Simulation summary

compound  space group  system  observed  theory  result
CaC2-type barium dioxide  -  2.5 GPa  BaO2 (I4/mmm) at ambient pressure: volume = 16.33 Å³/atom (diffraction)  PBEsol  average volume per atom 15.6 Å³/atom
Au2PbF8  P422  -  -  HSE06  magnetic moment per atom 0.00 μ_B/atom
GeSb2Te4 (GST-124)  R3m  2D slab, 1L nanosheet  -  optB88-vdW  cleaving energy 0.42 J m⁻²
CaMg2Bi2  P-3m1  -  thermal conductivity = 2.91 W/(m K) (polycrystal, 295 K, less the electrons' part, measured total less Wiedemann-Franz electronic part), thermal conductivity = 2.9 W/(m K) (polycrystal, 302 K, less the electrons' part)  PBEsol  lowest zone-center optical phonon frequency (negative if imaginary) 57.81 cm-1; average lattice thermal conductivity at 300 K 3.833 W m-1 K-1; κ_L perpendicular to c at 300 K 3.747 W m-1 K-1; c-axis lattice thermal conductivity at 300 K 4.005 W m-1 K-1; lattice thermal conductivity (κ_xx + κ_yy + κ_zz)/3 at 300 K with one isotope per element 3.851 W m-1 K-1